{"formula": "HfZr3C2", "sg": "P-3m1", "xc": "GGA-PBEsol", "volume [Å³ per atom]": 17}
{"formula": "C14H12F12I2N2", "sg": "P-1, triclinic", "xc": "r²SCAN+rVV10", "volume [Å³ per atom]": 11, "measured": "volume 12.08 Å³/atom (90 K, diffraction)"}
{"formula": "Ta2TiNb3Pt2", "sg": "C2, monoclinic", "xc": "r²SCAN", "volume [Å³ per atom]": 17}
{"formula": "MgCd2ZnSO3", "sg": "Pm", "xc": "SevenNet-0 (machine-learned potential)", "volume [Å³ per atom]": 16}
{"formula": "La2CoAgIn", "sg": "P4/mmm, tetragonal", "xc": "r²SCAN", "volume [Å³ per atom]": 27}
{"formula": "PdRh5Se8", "sg": "F-43m", "xc": "r²SCAN", "volume [Å³ per atom]": 20}
{"formula": "Mo3WTe8", "sg": "Imm2", "case": "+0.75% biaxial strain in the (010) plane", "xc": "r²SCAN+rVV10", "volume [Å³ per atom]": 26}
{"formula": "MgS", "sg": "P42/mnm, tetragonal", "xc": "r²SCAN", "volume [Å³ per atom]": 24, "measured": "MgS (Fm-3m): volume 17.61 Å³/atom (diffraction)"}
{"formula": "Hf5Ga3S", "sg": "P63/mcm", "xc": "r²SCAN", "volume [Å³ per atom]": 18}
{"formula": "CaAl4As4", "sg": "P-3m1", "xc": "r²SCAN", "volume [Å³ per atom]": 23}
{"formula": "Ta2W9As", "sg": "P4/nmm", "xc": "GGA-PBEsol", "volume [Å³ per atom]": 16}
{"formula": "Y3ScO4Br4", "sg": "Amm2, orthorhombic", "xc": "r²SCAN+rVV10", "volume [Å³ per atom]": 20}
{"formula": "C18H14F4N2O2", "sg": "P-1, triclinic", "xc": "r²SCAN+rVV10", "volume [Å³ per atom]": 9, "measured": "volume 9.65 Å³/atom (100 K, diffraction)"}
{"formula": "SiC4N4H10", "sg": "P21, monoclinic", "xc": "r²SCAN", "volume [Å³ per atom]": 11, "measured": "volume 10.52 Å³/atom (133 K, diffraction)"}
{"formula": "LiCdInI4", "sg": "Pnma, orthorhombic", "xc": "r²SCAN", "volume [Å³ per atom]": 35}
{"formula": "Bi2STeCl2", "sg": "P3m1, trigonal", "xc": "r²SCAN+D3(BJ)", "volume [Å³ per atom]": 31}
{"formula": "Hf3Fe2Cu", "sg": "P4/mmm, tetragonal", "xc": "GGA-PBEsol", "volume [Å³ per atom]": 15}
{"formula": "MnCoGe", "sg": "P63/mmc, hexagonal", "xc": "GGA-PBEsol", "volume [Å³ per atom]": 12}
{"formula": "BaSrGa2F10", "sg": "C2, monoclinic", "xc": "SevenNet-l3i5 (machine-learned potential)", "volume [Å³ per atom]": 17}
{"formula": "BN1−xPx (x = 0.031)", "sg": "F-43m, cubic", "case": "random alloy", "xc": "r²SCAN", "volume [Å³ per atom]": 6}
{"formula": "Mg2Cd2ZnTe5", "sg": "Imm2, orthorhombic", "xc": "GGA-PBEsol", "volume [Å³ per atom]": 33}
{"formula": "Sc2MoN4", "sg": "Cmcm", "xc": "r²SCAN", "volume [Å³ per atom]": 12}
{"formula": "KNiSnS3", "sg": "P21/m", "xc": "r²SCAN", "volume [Å³ per atom]": 24}
{"formula": "Y3Fe7Co2", "sg": "R-3m, rhombohedral", "xc": "r²SCAN", "volume [Å³ per atom]": 16}
{"formula": "ZrNiGe", "sg": "P63mc, hexagonal", "xc": "r²SCAN", "volume [Å³ per atom]": 16}
{"formula": "FePd5S", "sg": "P4/mmm, tetragonal", "xc": "r²SCAN", "volume [Å³ per atom]": 15}
{"formula": "MgSn5", "sg": "C2/m", "xc": "r²SCAN", "volume [Å³ per atom]": 26}
{"formula": "Ca3Si4", "sg": "Immm, orthorhombic", "xc": "r²SCAN", "volume [Å³ per atom]": 22}
{"formula": "HgZn3SeTe3", "sg": "Pmm2", "xc": "PET-OMat-S (machine-learned potential)", "volume [Å³ per atom]": 30}
{"formula": "KInH2F4", "sg": "I422, tetragonal", "xc": "vdW-DF2", "volume [Å³ per atom]": 15}
{"formula": "Cs3PrTb2S6", "sg": "C2/m, monoclinic", "xc": "r²SCAN+rVV10", "volume [Å³ per atom]": 30}
{"formula": "Zr3O2", "sg": "P6/mmm, hexagonal", "case": "non-spin-polarized", "xc": "r²SCAN", "volume [Å³ per atom]": 15}